Simulation summary

In2Ga2AlSb5 in I-4m2 | PBEsol | C44 32.37 GPa | VRH Poisson's ratio 0.274 | empirically estimated Vickers hardness 3.830 GPa | polycrystalline longitudinal sound velocity 3.896 km s⁻¹ | polycrystalline transverse sound velocity 2.173 km s⁻¹ | θD^el 229.1 K
Co2FeSi in Fm-3m | r2SCAN | formation energy -0.42 eV atom⁻¹; vs lab value: formation enthalpy -154 kJ/mol (powder, 298 K, high-temperature direct synthesis calorimetry)
Sc2Mn2C3 in C2/m | r2SCAN | shear modulus 90.8 GPa | Young's modulus (Y) 227 GPa | ν 0.25 | crystal density 4.76 g/cm^3 | hydrostatic bulk modulus 152 GPa | elastic anisotropy index Aᵁ 0.21
K2GeAs2 in Ibam, (010) surface plane, top layer K, then As | r²SCAN+rVV10 | K surface-atom displacement along the outward normal, referenced to the slab center -0.01 Å
KZnIn6 in P4/mmm | r2SCAN | R(450 nm) 67 % | R(550 nm) 66 % | R(633 nm) 67 % | R(650 nm) 69 %
Na3MoCl6 in P-31c, at 300 K | r²SCAN+U+rVV10 | frequency below which phonons contribute 50% of κL 30 cm^-1 | frequency below which phonons contribute 90% of κL 116 cm^-1
Sc4Ti2MgZnN2 in I4/mmm | TM | volume per atom 16.3 A^3/atom
RbSc3In3(NO2)F20 in P-1 | HSE06 | calculated direct band gap 5.71 eV
La2Mg4IrCu in Amm2 | r2SCAN | volume per atom 23.1 A^3/atom
BaPr2ZnS5 in I4/mcm | r2SCAN | root-mean-square displacement of sulfur along the c axis at 298 K 0.100 Å | root-mean-square displacement of sulfur perpendicular to the c axis at 298 K 0.104 Å
La4Cu3In in Pmm2 | r2SCAN | Im ε_inter at ħω = 0.5 eV 69 | Im ε_inter at ħω = 0.75 eV 51 | Im ε_inter at ħω = 1 eV 36 | Im ε_inter at ħω = 1.25 eV 30 | Im ε_inter at ħω = 1.5 eV 28 | Im ε_inter at ħω = 2 eV 19
Ni6CoSi7 in P4/mmm | HSE06 | calculated bandgap energy 0.00 eV
W3MoTe6Se2 in P-6m2 | r²SCAN+rVV10 | shear modulus 33.3 GPa | Young's modulus (Y) 79.3 GPa | ν 0.19 | crystal density 8.94 g/cm^3 | hydrostatic bulk modulus 35.3 GPa | elastic anisotropy index Aᵁ 2.5
Ba2Sc2Bi2S in I4/mmm | r²SCAN+rVV10 | total magnetic moment per atom 0.18 μB per atom
NbAuIn2 in P4/mmm | LDA | electronic DOS in a window of about ±0.2 eV centered on the Fermi energy 0.413 states/eV per atom | average vF 4.273 10⁵ m/s
Ni(100)/monoclinic BiVO4(010) junction | r²SCAN+rVV10 (remark: this method failed a lab check: work of separation) | ideal work of separation 1.79 J/m²